At the r2SCAN+U level, Zr₂UF₁₁ (Ibam) shows a formation energy per atom of -4.04 eV per atom.

At the r2SCAN with HSE06 band edges level, N vacancy in Al6C3N2 (R-3m) (in the growth that favours it most) (remark: further charges may be stable) shows a formation energy (E$_F$ = E$_g$/2) of 1.10 eV.

According to r²SCAN, Ti2NiGe2 (P21/m) has a volume per atom of 14.7 Å3/atom.

At the HSE06 level, InAu$_2$Sb (No. 187) shows a theoretical band gap in the presence of spin-orbit coupling of 0.00 eV.

According to rev-vdW-DF2, CuSiO3 (Pmma) (-2.4% biaxial strain in the (001) plane, other dimensions held) (remark: not the ground state; doubtful: the gap is so narrow that the bands may be inverted) has a m$_h$* (harmonic average over directions) of 2.169 m_0.

At the PBEsol level, MgLaCuP2 (P3m1) shows a volume per atom of 20.0 Å3/atom.

At the HSE06 level, AgBa$_2$SbO$_6$ (No. 87) (+1.2% uniaxial strain along [001]) (remark: doubtful: two programs disagree under PBEsol) shows a m$_h$* (harmonic average over directions) of 2.534 m_0.

According to r²SCAN, Ho2Cu(SO4)2(TeO3)2 (P-1) (at 300 K) has a cubic anharmonicity of the forces at classical thermal amplitudes as a percentage of the harmonic term of 14, a four-phonon percentage of the total scattering rate of heat-carrying phonons of 14 and a Wigner coherence term as a percentage of total κ$_L$ of 12.

According to MACE-MPA-0 (machine-learned potential), Ag3AsS3 (R3c) has a formation energy per atom of -0.11 eV per atom. In experiments on Ag3AsS3 (R3c), the formation enthalpy is -111.3 kJ/mol (powder, 298 K, high-temperature reaction calorimetry).

According to r²SCAN, Pb$_2$Mg$_4$Cs (No. 166) has a ħω_p (intraband, unscreened) of 2.70 eV, a lowest principal unscreened plasma frequency of 0.70 eV, a position of the lowest plasmon resonance of 8.87 eV, a solar absorptance α$_s$ (opaque) of 45 %, a daylight transmittance of a 10 nm film of 22 % and a hyperbolic bandwidth of 0.08 eV.

At the PBEsol level, CuNiAs$_2$ (No. 164) shows a lowest optical phonon frequency at Γ (imaginary shown as negative) of 105.3 cm-1.

According to r²SCAN, PdEuAt$_4$O$_{12}$ (No. 5) has a net spin moment of 0.38 μB per atom.

According to r2SCAN+rVV10, ordered LaAs$_{0.8}$P$_{0.2}$ (No. 71) has a distance between the nearest lanthanum and phosphorus atoms of 3.04 Å and a distance between the nearest lanthanum and arsenic atoms of 3.07 Å.

According to r²SCAN, GaNiCo$_2$N (No. 123) has a modulus of rigidity (G) of 68.3 GPa, a Young's modulus of 186 GPa, a Poisson's ratio ν of 0.36, a ρ$_{calc}$ of 8.32 g/cm3, a bulk modulus B of 218 GPa and an A^U of 2.1.

At the r2SCAN+rVV10 level, Ga$_2$CaBa$_2$As$_4$ (No. 12) shows a compression modulus of 46 GPa.

At the r2SCAN+rVV10 level, C$_{19}$H$_{21}$NO$_3$ (No. 1) shows a distance between the nearest hydrogen and oxygen atoms of 0.97 Å, a distance between the nearest carbon and hydrogen atoms of 1.08 Å, a distance between the nearest carbon and oxygen atoms of 1.23 Å, a distance between the nearest carbon and nitrogen atoms of 1.35 Å and a shortest C–C bond length of 1.39 Å.

At the r²SCAN level, a (100)-oriented surface of Be$_4$B (tetraberyllium boride) (No. 129) (10.0 Å film) shows a work function φ of 4.82 eV.

At the r2SCAN+rVV10 level, TiAu$_2$Cu$_2$S$_4$ (No. 132) shows a volume per atom of 23.1 Å3/atom.

At the r²SCAN level, MgHfO$_3$ (magnesium hafnate) (No. 62) shows a volume per atom of 11.3 Å3/atom.

At the HSE06 level, Ac$_2$PrNa$_3$Te$_6$ (No. 12) (remark: 4f levels left out) shows a theoretical band gap of 2.06 eV.

At the PBE0 level, substitutional Be on the Al site adjacent to substitutional C on the N site in w-aluminium nitride (remark: Be_Al–C_N(+4) may not be converged) shows a metastable charge-state transition level (+4/+3) referenced to the VBM of 1.48 eV.

At the r2SCAN with HSE06 band edges level, substitutional F on the S site in BeZn$_3$S$_4$ (No. 121) shows a ZPL for capture of a valence-band hole (initial charge state -1) of 2.18 eV, a reorganization energy for hole capture by the q = -1 defect of 1.01 eV, an average phonon energy ⟨ħω⟩ for hole trapping at a defect of charge -1 of 24 meV, a S (Huang–Rhys, lower bound) for h⁺ capture at q = -1 of 41.6, a classical hole capture barrier (q = -1) of 0.34 eV and a vertical emission energy for radiative hole capture by the -1 state of 1.17 eV.

According to HSE06, C$_{26}$H$_{16}$CuN$_4$O$_4$ (No. 2) has a theoretical smallest valence-to-conduction band separation at the same k-point of 3.39 eV.

At the r²SCAN level, InCuAu$_2$ (No. 119) shows a real permittivity ε′ at 633 nm of -15 and an imaginary part of the dielectric constant at a wavelength of 633 nm of 14.